First-principles data

Gd₂Cr₃S₁₂ (P-1) by r2SCAN → net magnetic moment μ 0.00 Bohr magnetons per atom
RbCuSe₄ (P2₁2₁2₁) by r2SCAN → electronic dielectric permittivity ε_el (r2SCAN meta-GGA) 7.86
Mg₂HfO₄ (C2/m), Mg antisite on the Hf site by DD-RSH-CAM (remark: further charges may be stable) → (−1/0) defect level above the top of the valence band 2.68 eV, (−1/0) defect level below the bottom of the conduction band 4.75 eV, (−2/−1) defect level above the top of the valence band 2.77 eV, (−2/−1) defect level below the bottom of the conduction band 4.66 eV
Zr₂AgAl (Pmmm) by r2SCAN → number of 4d electrons per zirconium atom in filled states 3.2, mean energy of the filled zirconium 4d states measured from the Fermi level -1.61 eV, number of 4d electrons per silver atom in filled states 9.7, mean energy of the filled silver 4d states measured from the Fermi level -5.21 eV, number of 3p electrons per aluminum atom in filled states 2.4, mean energy of the filled aluminum 3p states measured from the Fermi level -2.45 eV
Hf2NbVGe2 (Immm) by r2SCAN → imaginary part of the interband dielectric function at 3 eV 15, imaginary part of the interband dielectric function at 5 eV 9.4
Ti₂CoRhSb₂ (Pm) by r2SCAN → number of 3d electrons per titanium atom in filled states 2.9, Ti 3d-band center vs. VBM (occupied states) -1.76 eV, number of 3d electrons per cobalt atom in filled states 8.1, Co 3d-band center vs. VBM (occupied states) -1.65 eV, number of 4d electrons per rhodium atom in filled states 8.4, Rh 4d-band center vs. VBM (occupied states) -3.01 eV
Zr₆IrBiSb (P-62c) by PET-OMat-S (machine-learned potential) → G_VRH 47.39 GPa, polycrystalline Young's modulus (Hill) 124.1 GPa, highest Γ-point phonon frequency of the simulation cell 215.0 cm-1, total energy with respect to the P-6-ordered phase 4.757 meV atom⁻¹, ν_H 0.309, longitudinal wave speed c_L in a polycrystal 4.415 km/s
VWPt2 (Cmmm) by r2SCAN + SOC → orbital moment of W for a-axis magnetisation -0.010 Bohr magnetons, orbital magnetic moment of vanadium with spins along the b axis -0.019 Bohr magnetons, orbital magnetic moment of tungsten with spins along the b axis -0.029 Bohr magnetons
CaCoNiP₂ (I-4m2) by r2SCAN → elastic constant C11 260 GPa, elastic constant C12 51.0 GPa, elastic constant C13 67.5 GPa, elastic constant C33 206 GPa, elastic constant C44 108 GPa, elastic constant C66 88.8 GPa
HfVZn₄ (F-43m) by r2SCAN → elastic constant C11 222 GPa, elastic constant C12 70.3 GPa, elastic constant C44 75.4 GPa
BaNb₂O₆ (C2/m) by AM05 → average volume per atom 15.6 Å^3/atom; vs observed: BaNb2O6 (P21/c): volume = 13.86 Å³/atom (diffraction)
HgAl₂S₄ (I-4), Ge atom occupying an Al lattice site (site 2 of 2), substituted fraction x = 1/16 by HSE06 (remark: doubtful: it includes the strain energy of another functional's geometry) → substitution energy 3.46 eV